We ran r2SCAN on Hf5Ga4Pb [Pmmn] and found that its net magnetization is 0.00 μ_B/atom.
When Mg3SrO4 [#221] is calculated with rigid-ion Morse (force field), the volume per atom is 12.0 Å3/atom.
When KCa(CO3)F [P-6m2] is calculated with HSE06, the calculated direct gap Eg^dir is 6.17 eV.
When LiO3 [#63] is calculated with r2SCAN, the mass per unit volume is 2.36 g cm⁻³, the decomposition energy ΔEd (compound minus competing phases) is 156 meV atom⁻¹ and the cohesion energy is 3.15 eV per atom.
We ran r2SCAN, of the electrons alone, at long wavelengths on Ni3Cs2Se4 [#69] and found that its birefringence magnitude is 0.672 and its n is 2.652.
When Gd2NiCoO6 [R-3] is calculated with r2SCAN+U, the calculated electronic band gap is 0.83 eV.
We ran r2SCAN+rVV10 on the (010) facet of NiBeF6 [#14] and found that its CBM depth below vacuum (semi-local functional) is 8.98 eV and its surface ionization energy (IE) calculated with a semilocal XC functional is 10.40 eV.
We ran PBEsol on RuCaGe [#129] and found that its net magnetization is 0.00 μ_B/atom.
Measurements on SnNb3 (Pm-3n) find a volume of 18.33 Å³/atom (diffraction). When cubic SnNb3 is calculated with MACE-MPA-0 (machine-learned potential), the volume per atom is 19.0 Å3/atom.
When AlAsO4 [#82] is calculated with r2SCAN (remark: without LO-TO splitting), the top zone-centre optical mode is 979 cm-1.
When LaNiAsH2 [P-6m2] is calculated with r2SCAN, the volume per atom is 13.3 Å3/atom.
When Hf2SmCsO6 [#26] is calculated with HSE06 (remark: 4f levels left out), the calculated electronic band gap is 5.50 eV.
When ZrTlN2 [#194] is calculated with r2SCAN, the decomposition energy ΔEd (compound minus competing phases) is 536 meV atom⁻¹ and the DOS at the Fermi level is 0.44 per eV per atom.
We ran PBEsol on Mg2BaSb2 [#164] (-1.6% biaxial strain in the (0001) plane) and found that its softest optical mode frequency at q = 0 (negative if unstable) is 71.17 cm-1, its lattice thermal conductivity (κxx + κyy + κzz)/3 at 300 K is 6.424 W m⁻¹ K⁻¹, its 300 K lattice thermal conductivity (LTC) transverse to the c axis is 6.370 W m⁻¹ K⁻¹, its lattice contribution to the c-axis thermal conductivity at 300 K is 6.532 W m⁻¹ K⁻¹ and its lattice thermal conductivity (κxx + κyy + κzz)/3 at 300 K with one isotope per element is 6.549 W m⁻¹ K⁻¹.
When the (103) facet of Pd2PrSi2 [#139] is calculated with r2SCAN, the work function Φ is 3.88 eV.
When CaY2Te7 [Cmmm] is calculated with r2SCAN+rVV10, the volume per atom is 31.1 Å3/atom.